{"compound": "PbInFeF6", "space_group": "No. 156", "method": "LDA+U", "mean atomic volume [Å³ per atom]": 13.2}
{"compound": "ZrTaSe2Te2", "space_group": "No. 164", "system": "at 2 GPa", "method": "r²SCAN+rVV10+SOC", "mean atomic volume [Å³ per atom]": 24.9}
{"compound": "CoMnFeCrN4", "space_group": "No. 129", "method": "DFT (r2SCAN)", "mean atomic volume [Å³ per atom]": 8.7}
{"compound": "PbCdTe2", "space_group": "No. 115", "method": "MACE-MPA-0 (machine-learned potential)", "mean atomic volume [Å³ per atom]": 42.8}
{"compound": "Ti(CO3)2", "space_group": "P21/c", "method": "DFT (r2SCAN)", "mean atomic volume [Å³ per atom]": 11.6}
{"compound": "La3Ir2Pd2Sn4", "space_group": "No. 71", "method": "DFT (r2SCAN)", "mean atomic volume [Å³ per atom]": 24.2}
{"compound": "Ag5IF4", "space_group": "No. 12", "method": "DFT (r2SCAN)", "mean atomic volume [Å³ per atom]": 16.6}
{"compound": "BiCuGe2S6", "space_group": "No. 15", "method": "DFT (r2SCAN)", "mean atomic volume [Å³ per atom]": 23.0}
{"compound": "TiRhPtCu", "space_group": "No. 216", "method": "DFT (r2SCAN)", "mean atomic volume [Å³ per atom]": 13.9}
{"compound": "Cs3Bi2I6Cl3", "space_group": "No. 164", "method": "r²SCAN+rVV10", "mean atomic volume [Å³ per atom]": 41.7}
{"compound": "Ti3Zn5", "space_group": "No. 139", "method": "DFT (r2SCAN)", "mean atomic volume [Å³ per atom]": 15.0}
{"compound": "FeAuSe2", "space_group": "No. 72", "method": "r²SCAN+rVV10", "mean atomic volume [Å³ per atom]": 22.6}
{"compound": "SrLa5Zn6", "space_group": "No. 65", "method": "DFT (r2SCAN)", "mean atomic volume [Å³ per atom]": 26.8}
{"compound": "Na2Se5", "space_group": "No. 12", "method": "hybrid DFT (HSE06)", "mean atomic volume [Å³ per atom]": 25.2}
{"compound": "monoclinic AlNbO4", "space_group": "C2/m", "method": "hybrid DFT (HSE06)", "mean atomic volume [Å³ per atom]": 11.7}
{"compound": "CdHgSTe", "space_group": "Pm", "method": "Stillinger-Weber (force field)", "mean atomic volume [Å³ per atom]": 29.1}
{"compound": "Pt2ZnAl", "space_group": "P4/mmm", "method": "DFT (r2SCAN)", "mean atomic volume [Å³ per atom]": 14.3}
{"compound": "SrIn2O4", "space_group": "No. 227", "method": "DFT (r2SCAN)", "mean atomic volume [Å³ per atom]": 15.2, "experiment": "SrIn2O4 (Pnma): volume 13.10 Å³/atom (diffraction)"}
{"compound": "HfSn2PtSe8", "space_group": "No. 10", "method": "rev-vdW-DF2", "mean atomic volume [Å³ per atom]": 25.3}
{"compound": "Ba2CuAgN", "space_group": "No. 123", "method": "hybrid DFT (HSE06)", "mean atomic volume [Å³ per atom]": 25.1}
{"compound": "Sr2BiMnS5", "space_group": "No. 36", "method": "DFT (r2SCAN)", "mean atomic volume [Å³ per atom]": 24.6}
{"compound": "La4SnPTe2", "space_group": "No. 10", "method": "DFT-PBEsol", "mean atomic volume [Å³ per atom]": 31.6}
{"compound": "CuGeAsS", "space_group": "No. 29", "method": "DFT (r2SCAN)", "mean atomic volume [Å³ per atom]": 20.1}
{"compound": "ZrMo2N4", "space_group": "No. 58", "method": "DFT (r2SCAN)", "mean atomic volume [Å³ per atom]": 11.4}
{"compound": "YZn2Sn", "space_group": "No. 123", "method": "DFT (r2SCAN)", "mean atomic volume [Å³ per atom]": 20.5}
{"compound": "NdW6Se8", "space_group": "No. 148", "method": "r²SCAN+rVV10", "mean atomic volume [Å³ per atom]": 20.7}
{"compound": "BaNb3O6", "space_group": "P6322", "method": "DFT (r2SCAN)", "mean atomic volume [Å³ per atom]": 15.0, "experiment": "BaNb3O6 (R3m): volume 13.19 Å³/atom (diffraction)"}
{"compound": "HfSn3S3Se5", "space_group": "No. 156", "system": "+1% uniaxial strain along [11-20]", "method": "DFT (LDA)", "mean atomic volume [Å³ per atom]": 23.5}
{"compound": "Ag3PS4", "space_group": "No. 215", "system": "+1.5% biaxial strain in the (111) plane", "method": "DFT-PBEsol", "mean atomic volume [Å³ per atom]": 21.2, "experiment": "unstrained Ag3PS4 (Pmn21): volume 21.32 Å³/atom (diffraction)"}
{"compound": "Cu2Zn3S4", "space_group": "No. 5", "method": "r²SCAN+rVV10", "mean atomic volume [Å³ per atom]": 17.8}
{"compound": "K2Ti4O9", "space_group": "No. 15", "method": "r²SCAN+U", "mean atomic volume [Å³ per atom]": 13.4}
{"compound": "K4ZnBiSb", "space_group": "No. 160", "method": "DFT (LDA)", "mean atomic volume [Å³ per atom]": 39.7}